Calculated properties

Cs₃CaCe₃S₈ (R3̄m, no. 166)
functional: r2SCAN+rVV10
maximum integrated spin magnetization within an atomic sphere: 0.39 μB

C₇H₇CaNO₆ (C2/c, no. 15)
functional: r2SCAN+rVV10
K/μ: 2.22
longitudinal wave velocity: 4.73 km/s
transverse wave speed cT: 2.51 km/s
mean sound velocity vm: 2.80 km/s
ΘD: 386 K
theoretical minimum κL: 1.2 W m⁻¹ K⁻¹

CsAgPtBr₆ (P312, no. 149)
functional: r2SCAN+rVV10
splitting of the top two valence bands: 0.00 eV

Ba₂LaPuO₆ (P2₁/c, no. 14)
functional: DFT (r2SCAN)
modulus of the Pu atomic spin moment with SO coupling: 2.57 μB

Na₆BaSn₂O₆ (R3̄, no. 148)
functional: DFT (r2SCAN)
high-frequency dielectric constant ε∞ (r2SCAN): 3.88

Fm3̄m Cs₂GeF₆(111) with a P3̄m1 Ge₂Sb₂Te₅(0001) overlayer
functional: r2SCAN+rVV10
separation work: 0.17 J/m^2
minimum distance across the interface d_min: 3.62 Å
interface dipole: 0.38 eV

CmIn (P4/mmm)
functional: DFT (r2SCAN)
atomic volume: 27.3 Å3/atom

HfZr3Al8 (R3m)
functional: DFT (r2SCAN)
unscreened Drude plasma energy: 1.83 eV
energy of the lowest-lying plasmon: 16.60 eV
solar absorptance αs (opaque): 42 %
T_vis of a 10 nm film: 16 %
width of the photon-energy range with hyperbolic dispersion: 0.00 eV
average interband ε₂ between 800 and 2500 nm: 38

Pnma SrCaGe(100) on Fm-3m SrS(100)
functional: r2SCAN+rVV10 with HSE06 band edges
valence band lineup (film measured from the substrate): 2.98 eV
conduction band lineup (film measured from the substrate): 0.42 eV

V₃N (P6₃22, no. 182)
functional: DFT (PBEsol)
N(E) within ~0.2 eV of EF: 1.132 states/eV per atom

AgHg(BF₄)F₂ (P1, no. 1)
functional: r2SCAN+rVV10
ΔEf: -2.16 eV/atom

BaCu₂SnS₄ (copper barium tin sulfide) (P3₁21, no. 152), temperature: 900, bands: hse06, carriers: holes, doping: 19
functional: strained cells' stresses (r2SCAN)
longitudinal modulus M passed to AMSET: 96 GPa

24R-SiC (R3m), Si vacancy, site 3a at 0 0 0.71
functional: r2SCAN with HSE06 band edges
PL FWHM (300 K, hole capture, initial charge +1): 0.37 eV

Ta2WNi (P4/mmm)
functional: SevenNet-l3i5 (machine-learned potential)
bulk elastic modulus: 225 GPa

Ba2Al7Ge (P-4m2)
functional: DFT (r2SCAN)
imaginary dielectric function ε2 (interband only) at 3 eV: 17
imaginary dielectric function ε2 (interband only) at 5 eV: 4.4

NiPdGe₂ (Pmc2₁, no. 26)
functional: DFT (r2SCAN)
remark: metallic, and in good metals electrons carry most of the heat
electronic thermal conductivity κe at 300 K estimated using the Wiedemann-Franz law: 48 W m⁻¹ K⁻¹
K/μ: 2.35
longitudinal wave velocity: 5.05 km/s
transverse wave speed cT: 2.63 km/s
mean sound velocity vm: 2.94 km/s
ΘD: 358 K
theoretical minimum κL: 0.96 W m⁻¹ K⁻¹

a-Al₂O₃-Ta₂O₅ (molar ratio 78:22)
functional: r2SCAN+rVV10
remark: a learned potential made the glass
dens.: 4.696 g/cm³
elastic modulus (E): 139.673 GPa
mean cationic coordination number ⟨CN⟩: 4.872
average bond distance: 1.857 Å
formation energy relative to the pure elements: -3.158 eV/atom

TiTe₂ (titanium ditelluride) (Pbcn, no. 60)
functional: DFT (r2SCAN)
atomic volume: 27.6 Å3/atom
expt.: TiTe2 (P-3m1): volume 26.76 Å³/atom (diffraction)

NiPdSb6 (C2/m)
functional: r2SCAN+rVV10
occupation n_3d per Ni atom: 8.9
DOS-weighted average of E − EF over occupied Ni 3d states: -2.66 eV
occupation n_4d per Pd atom: 9.2
DOS-weighted average of E − EF over occupied Pd 4d states: -4.23 eV
occupation n_5s per Sb atom: 1.7
DOS-weighted average of E − EF over occupied Sb 5s states: -9.66 eV

DyCu₂InO₄ (P3̄m1, no. 164)
functional: r2SCAN shifted to the HSE06 gap
n⊥c (λ = 589 nm): 2.19
index of refraction for c-polarized light (589 nm): 2.01

α-BFO, sheared by +5.4% between the [0001] and [112̄0] axes
functional: PBEsol+DMFT
max. long-lived d moment (PM state): 4.684 μB
largest instantaneous d-shell moment m_inst: 4.713 μB

geikielite (magnesium metatitanate), Oᵢ center, at the chemical potential limit most favorable to the defect
functional: r2SCAN with HSE06 band edges
remark: further charges may be stable
E_form (EF at midgap): 3.07 eV

CdO (F-43m), temperature: 300
functional: Boltzmann equation in PET-MAD, on a structure that the potential relaxed and DFT didn't
mean lattice thermal conductivity κL at 300 K (BTE, machine learning potential): 14.45 W m⁻¹ K⁻¹
largest principal value of the lattice thermal conductivity tensor at 300 K (machine learning interatomic potential, phonon BTE): 14.45 W m⁻¹ K⁻¹
lattice thermal conductivity along the least conductive direction at 300 K (BTE, machine-learned potential): 14.45 W m⁻¹ K⁻¹
lattice thermal conductivity anisotropy ratio κ_max/κ_min at 300 K (BTE, machine-learned potential): 1.00
isotropic average of κl at 300 K in the absence of isotopic disorder (MLFF-based Boltzmann transport calculation): 14.87 W m⁻¹ K⁻¹
MLIP-BTE average phonon linewidth normalized by frequency at 300 K: 1.29 %

Y₂RuRhAl (Imm2, no. 44)
functional: DFT (r2SCAN)
C44: 18.7 GPa
C55: 46.1 GPa
C66: 41.0 GPa